{"formula": "Al2Ge2O7", "sg": "C2/m, No. 12", "xc": "hybrid DFT (HSE06)", "computed direct band gap [eV]": 5.79, "calculated density [g/cm³]": 4.41, "formation energy ΔEcp relative to the most competing phases [meV/atom]": 112}
{"formula": "rock-salt zinc(II) oxide", "sg": "Fm-3m, No. 225", "case": "at 12 GPa", "xc": "DFT (r2SCAN)", "computed Eg^dir [eV]": 3.390, "expt.": "ZnO (P63mc) at ambient pressure: band gap 3.4 eV (0 K)"}
{"formula": "SnBrCl", "sg": "P3m1, No. 156", "xc": "DFT (r2SCAN)", "calculated density [g/cm³]": 3.85, "formation energy ΔEcp relative to the most competing phases [meV/atom]": 72, "atomisation energy per atom [eV atom⁻¹]": 2.89}
{"formula": "Bi2ZnO4", "sg": "I222", "xc": "DFT (r2SCAN)", "electron density-of-states effective mass [m_0]": 2.14, "smallest principal value of the conduction-band effective mass tensor [m_0]": 0.24, "m*e along the heaviest axis [m_0]": 23.16, "interband spacing to the next-higher band at the electron band edge [eV]": 0.10, "hole density-of-states effective mass [m_0]": 7.97, "minimum eigenvalue of the hole effective-mass tensor [m_0]": 2.66}
{"formula": "Ca3Cu2O4Cl2", "sg": "I4/mmm", "case": "+2.4% uniaxial strain along [001], other dimensions held", "xc": "PET-OMat-S (machine-learned potential)", "E_strain [meV/atom]": 0.874, "σ (uniaxial, tension positive) [GPa]": 0.742}
{"formula": "Ba2Ag2NiO2Se2", "sg": "I4/mmm, No. 139", "case": "double counting: following, kelvin: 600", "xc": "PBEsol+DMFT at 600 K", "magnetic-ion contribution to the states at the poorer edge of the DMFT gap (0 if there is no gap or a wide band sets it) [%]": 10}
{"formula": "MgZnO2", "sg": "P4/mmm, No. 123", "case": "+1.2% biaxial strain in the (001) plane", "xc": "AM05", "orientationally averaged effective hole mass (harmonic average) [m_0]": 0.742, "E_strain [meV/atom]": 2.394, "mean biaxial stress (tension positive) [GPa]": 3.280}
{"formula": "actinium(III) oxide", "sg": "P-3m1, No. 164", "xc": "hybrid DFT (HSE06)", "heat of formation [eV atom⁻¹]": -3.41}
{"formula": "titanium tin carbide MAX phase", "xc": "DFT (PBEsol)", "phonon contribution to the resistivity at T = 300 K along the best-conducting axis [μΩ·cm]": 10.78, "resistivity anisotropy ρ_max/ρ_min": 2.28, "phonon-limited electrical resistivity at 77 K from the Ziman formula [μΩ·cm]": 1.30, "phonon-limited temperature coefficient of resistivity α (300 K) [% per K]": 0.422, "Drude scattering time τ at 300 K [fs]": 18.1, "plasma frequency (PBEsol) [eV]": 4.52}
{"formula": "rubidium azide", "sg": "P4/mmm, No. 123", "case": "at 12 GPa", "xc": "DFT-LDA", "computed bandgap [eV]": 3.53}
{"formula": "RbMn2AlO6", "sg": "Cmcm", "xc": "r²SCAN+rVV10", "incompressibility [GPa]": 76}
{"formula": "CrFe2Al3", "sg": "R32", "xc": "DFT (PBE)", "max. atomic spin moment ms [Bohr magnetons]": 1.860}
{"formula": "Al4As3Sb", "sg": "Cm, No. 8", "case": "(010) surface plane, 6.2 Å film", "xc": "HSE06@PBE", "remark": "doubtful: the step to a band edge, which was taken from another method's bands, may not hold here", "valence band maximum below the vacuum level [eV]": 5.58}
{"formula": "NaHgSb", "sg": "P63/mmc", "xc": "r²SCAN+rVV10", "volume [A^3/atom]": 28.2}
{"formula": "ScHCl2", "sg": "Immm", "xc": "r²SCAN+rVV10", "net magnetization [μB/atom]": 0.00}
{"formula": "kyawthuite (BiSbO4)", "sg": "C2/c", "xc": "DFT (r2SCAN)", "calculated density [g/cm³]": 8.31, "formation energy ΔEcp relative to the most competing phases [meV/atom]": -73, "atomisation energy per atom [eV atom⁻¹]": 4.21}
{"formula": "Ta2WFe", "sg": "Fm-3m, No. 225", "xc": "DFT (r2SCAN)", "heat of formation [eV atom⁻¹]": -0.01}
{"formula": "ScNbPTe2", "sg": "R3m", "case": "sheet, 1 layer", "xc": "PBE+D3(BJ)", "energy of cleavage [J/m²]": 0.62}
{"formula": "Mn8Co3Ni3Cu2", "sg": "Pm-3m, No. 221", "xc": "DFT (r2SCAN)", "net magnetization [μB/atom]": 2.30}
{"formula": "bismuth tribromide", "sg": "C2/m, No. 12", "xc": "r²SCAN+rVV10", "minimum optical vibrational frequency [cm^-1]": 36, "highest vibrational frequency [cm^-1]": 186}
{"formula": "Cu3Ga", "sg": "Pm-3m, No. 221", "xc": "DFT (r2SCAN)", "incompressibility [GPa]": 150}
{"formula": "ZnGeN2", "sg": "R-3m", "xc": "PBEsol on HSE06 bands + SOC", "remark": "doubtful", "isotropically averaged electron mobility μe at 300 K [cm²/(V s)]": 217.7, "300 K electron mobility parallel to the basal plane [cm²/(V s)]": 232.5, "mobility of electrons parallel to the c axis at T = 300 K [cm²/(V s)]": 188.3, "average electron mobility in the strained plane at 300 K [cm²/(V s)]": 232.5, "mobility of electrons along the normal to the strained plane at T = 300 K [cm²/(V s)]": 188.3, "hole mobility at 300 K averaged over x, y and z [cm²/(V s)]": 65.32, "expt.": "ZnGeN2 (alloy, P63mc): electron mobility 17 cm²/(V s) (film, 295 K, Hall mobility, Hall effect); ZnGeN2 (phase not stated): electron mobility 17 cm²/(V s) (298 K, Hall mobility, highest among MOCVD films on sapphire, unintentional n-type 2e18-2e19 cm-3), electron mobility 17 cm²/(V s) (highest obtained, unintentionally n-type, defective film on sapphire)"}
{"formula": "MgY4P4O", "sg": "P-43m, No. 215", "xc": "MACE-MPA-0 (machine-learned potential)", "minimum optical phonon frequency ω_min at the Γ point (imaginary modes negative) [cm^-1]": 65.57}
{"formula": "Pb2SSe", "sg": "P3m1, No. 156", "xc": "DFT (PBEsol)", "remark": "doubtful", "⟨ε∞⟩": 10.83, "mean long-wavelength refractive index": 3.291}